Computed values

formula, space group, case, experiment, method, remark, result
TiVMo3, Cmcm, -, -, r2SCAN meta-GGA, -, spectral reflectance R(λ) at 450 nm 59 %; spectral reflectance R(λ) at 550 nm 62 %; spectral reflectance R(λ) at 633 nm 63 %; spectral reflectance R(λ) at 650 nm 63 %
KLi2BiCl6, R-3, -, -, r2SCAN+rVV10, -, highest ν_NQR(Cl) 7.62 MHz
SrRuO3, I4/mcm, +2.4% biaxial strain in the (100) plane, "unstrained SrRuO3 (perovskite, Pnma): ordered moment = 1.4 μB (for Ru, neutron diffraction)", vdW-DF-C09, -, mean density of states in a window of roughly ±0.2 eV centred on EF 0.577 states/eV per atom; spin polarisation in the vicinity of the Fermi level -15.01 %; largest local magnetic moment (spin contribution) 1.091 μB
BaGdO3, R-3c, -, -, HSE06 hybrid DFT, -, calculated energy band gap 0.0 eV
BaCeCuS4, P21/m, -, -, r2SCAN meta-GGA, -, normalized first moment of the occupied Cu 3d projected density of states about EF -2.79 eV; number of 3p electrons per sulfur atom in filled states 4.7; normalized first moment of the occupied S 3p projected density of states about EF -2.95 eV
CoGeOS, P2_1/m, -, -, r2SCAN+rVV10 shifted to the HSE06 gap, -, calculated absorption onset relative to the band gap 0.31 eV; direct-transition absorption onset at α = 10 × 10⁴ cm⁻¹ 1.42 eV; α at 589 nm (direct transitions only) 33 per μm; limiting efficiency of a 0.5-micrometre-thick solar cell based on the direct absorption spectrum 22.4 %
BaBi, P-6m2, -, -, PET-MAD-S 1.6 (machine-learned potential), doubtful, E_form -1.1 eV per atom
h-BN-type MgO, -, -, "MgO (Fm-3m): longitudinal speed of sound = 9.65 km/s (295 K, Voigt-Reuss-Hill average of measured elastic constants), transverse speed of sound = 5.76 km/s (293 K); MgO (periclase, Fm-3m): Debye temperature = 946 K (single crystal)", r2SCAN meta-GGA, -, B/G 2.03; longitudinal acoustic velocity 8.66 km s⁻¹; shear sound velocity 4.73 km s⁻¹; mean acoustic wave velocity 5.27 km s⁻¹; Debye temperature (ΘD) 706 K; κ_min 2.0 W m-1 K-1
MnCo3, I4/mmm, -, -, r2SCAN meta-GGA, -, product of resistivity and electron mean free path along the least favourable axis 13.3 ×10⁻¹⁶ Ω m²; degree of spin polarization of the current 64 %
RbMgSb, P4/nmm, -, -, DFT-LDA, -, E_form -0.6 eV per atom
Pd(001) coating on Sr-terminated SrZrO3(101) (orthorhombic perovskite structure), -, -, -, r2SCAN+rVV10 with HSE06 band edges, -, electron barrier height 2.51 eV
NaMg4P3, R-3m, -, -, r2SCAN meta-GGA, -, me* in the ab plane 0.28 m_0; electron effective mass along c 4.3 m_0
LuIn4GaN6, C2/m, -, -, DFT (PBEsol), -, wavenumber of the lowest-lying optical phonon at the Brillouin zone centre (negative if imaginary) -33.18 cm⁻¹
Pb4Te3I2, C2/m, -, -, r2SCAN+rVV10, -, energy above the hull (EAH) 21 meV/atom; E_coh 3.09 eV per atom; density ρ 7.17 g/cm³; E_form (SOC) -0.463 eV per atom
Ba3SmRu2O9, P63/mmc, -, volume = 14.85 Å³/atom (diffraction), r2SCAN meta-GGA, -, cell volume per atom 15 A^3/atom
sodalite-type Ca4Al6O12S, I-43m, -, -, r2SCAN meta-GGA, signs depend on the cell's orientation, lattice contribution to the linear electro-optic coefficient r41 0.59 pm/V
Ca3AgIn, Cmcm, -, -, r2SCAN meta-GGA, -, product of resistivity and electron mean free path along the least favourable axis 23.8 ×10⁻¹⁶ Ω m²
NaZnO, C2/m, -, -, r2SCAN with spin–orbit coupling, -, valence-band spin-splitting energy 0.00 meV; valence-band spin-splitting strength αv 0.00 eV Å; spin splitting ΔCB 0.00 meV; spin-splitting coefficient α for conduction electrons 0.00 eV Å
Ca3Hf2ZrN6, C2/m, -, -, r2SCAN meta-GGA, -, B/G 1.29; longitudinal acoustic velocity 7.26 km s⁻¹; shear sound velocity 4.48 km s⁻¹; mean acoustic wave velocity 4.94 km s⁻¹; Debye temperature (ΘD) 624 K; κ_min 1.6 W m-1 K-1
Cs2Lu2Bi2S, I4/mmm, "neutral vacant Lu site (Va_Lu), 35-atom supercell, elemental reference states", -, HSE06 hybrid DFT, doubtful: it includes the strain energy of another functional's geometry, formation energy E_f 3.1 eV
RbSnS3, P-1, -, -, r2SCAN+rVV10, -, density ρ 3.56 g/cm³; signed distance to the hull of all other phases (positive above) 9 meV/atom; E_coh 3.54 eV per atom
TeAt, P-1, -, -, DFT-LDA, doubtful: this method may have relaxed the cell to another structure than the given one, wavenumber of the lowest-lying optical phonon at the Brillouin zone centre (negative if imaginary) 14.56 cm⁻¹
pyrochlore Nd2Pt2O7(331) surface, -, "terminated by 2 O over NdPt (out of NdPt3) and 2 O, from the bulk band edges", -, HSE06 hybrid DFT, 4f levels left out, conduction band minimum below the vacuum level 3.4 eV
chalcopyrite ZnGeP2, -, -, bulk modulus = 79 GPa (energy-dispersive x-ray diffraction in a diamond anvil cell), SCAN, -, incompressibility 86 GPa
YFePdGe2, I-4m2, -, -, r2SCAN meta-GGA, -, avg. Bader charge (Y) 1.74 e; avg. Bader charge (Fe) 0.29 e; avg. Bader charge (Pd) -0.79 e; avg. Bader charge (Ge) -0.61 e
MgPtSn, Pnma, -, -, HSE06 hybrid DFT, -, calculated energy band gap 0.0 eV
LaGaBr4, C2/m, -, -, r2SCAN+rVV10, -, hole effective mass along c 0.60 m_0; hole effective mass along [010] 4.2 m_0; hole effective mass perpendicular to the bc plane 34 m_0
Sc2TiVO6, R3, calculated at 300 K, -, r2SCAN+U, -, κph 12 W m-1 K-1; lattice contribution to thermal conductivity in the isotopically pure limit 12 W m-1 K-1; lattice thermal conductivity κL for 100 nm grains 7.2 W m-1 K-1; phonon thermal diffusivity Dph 4.3 mm²/s; isochoric heat capacity Cv 2.85 MJ/(m³ K); heat-capacity-weighted anharmonic linewidth (% of frequency) 1.5
Ti4ZnCoN2, Amm2, under biaxial strain of -1.2% in the (010) plane, -, HSE06 hybrid DFT, -, mean density of states in a window of roughly ±0.2 eV centred on EF 0.410 states/eV per atom; E_strained − E_unstrained 4.834 meV/atom; mean in-plane normal stress in the tension-positive convention -5.634 GPa
Pb2Se5, P1, -, -, r2SCAN with spin–orbit coupling, "The undoped crystal's own electrons and holes change the coefficient by 10 μV/K or more up to 10¹⁸ per cm³ at 300 K, up to 10¹⁹ at 600 K and up to 10²⁰ at 900 K, and the second set's often at heavier doping and lower temperature too. Those values, of which some even have their sign reversed, hang on the gap, and on giving electrons and holes the same relaxation time. r2SCAN usually makes a gap too narrow. HSE06 gives these bands a gap of 0.59 eV", intrinsic thermopower along the most conductive direction at 300 K -360 μV K⁻¹; intrinsic thermopower along the most conductive direction at 600 K -270 μV K⁻¹; intrinsic thermopower along the most conductive direction at 900 K -225 μV K⁻¹; zero-doping Seebeck coefficient at 300 K in the second most conductive principal direction 318 μV K⁻¹; zero-doping Seebeck coefficient at 600 K in the second most conductive principal direction 94 μV K⁻¹; zero-doping Seebeck coefficient at 900 K in the second most conductive principal direction 155 μV K⁻¹
Sc2NiS, Cmcm, -, -, r2SCAN meta-GGA, -, shear elastic modulus 48.1 GPa; modulus of elasticity 125 GPa; Poisson's ratio 0.30; density ρ 4.37 g/cm³; bulk modulus 104 GPa; A^U 0.64
"cubic TiW(111) [bcc (111)] on top of rhombohedral RbHoS2(0001), lattice match 2", -, -, -, r2SCAN+rVV10, this method failed a lab check: work of separation, W_sep 0.300 J/m^2